{"formula": "cubic BiLaBa2O6", "sg": "Fm-3m", "xc": "DFT-HSE06", "calculated Eg (direct) [eV]": 4.06, "calculated Eg^SOC [eV]": 3.73, "calculated lowest direct energy gap with spin–orbit effects [eV]": 4.10, "experiment": "BiLaBa2O6 (C2/m): band gap = 1.6 eV (optical absorption); BiLaBa2O6 (monoclinic double perovskite, C2/m): optical gap = 1.77 eV (powder, diffuse reflectance)"}